Measurements on unstrained WCo3 (P63/mmc) find a volume of 11.69 Å³/atom (diffraction). According to DFT (PBEsol), D019 WCo3 (space group P63/mmc) (+0.8% biaxial strain in the (10-10) plane) has an atomic volume of 11 Å3/atom. According to HSE06 hybrid DFT, Rb4CuF7 (space group C2/m) has a calculated band gap Eg of 2.3 eV. At the HSE06 hybrid DFT level, Au2S (aurous sulfide) (space group Pn-3m) (under uniaxial strain of -0.8% in the [111] direction) shows a calculated band gap Eg of 3.0 eV. According to r2SCAN+U, ErMn2O5 (space group Pbam) (remark: 4f levels left out; 4f moments left out) has a band-gap shift per unit pressure of 6.6 meV/GPa, a calculated ∂Eg/∂(ln V) of -1.15 eV, a calculated logarithmic volume derivative of the minimum direct bandgap of -1.05 eV, a relative change in magnetic moment per unit volumetric strain, (dM/M)/(dV/V) of 0.28 and a bulk modulus of 173 GPa.